Simulation summary

Na2FeAlO4 (Pc, monoclinic); PBE; volume 13 Å³/atom
LiGeS (R-3m); HSE06; volume 20 Å³/atom
zincblende GaN (F-43m, cubic); PBEsol; volume 11 Å³/atom [experiment: GaN (P63mc): volume 11.52 Å³/atom (diffraction)]
MgIn2Se4 (R-3m); r2SCAN; volume 28 Å³/atom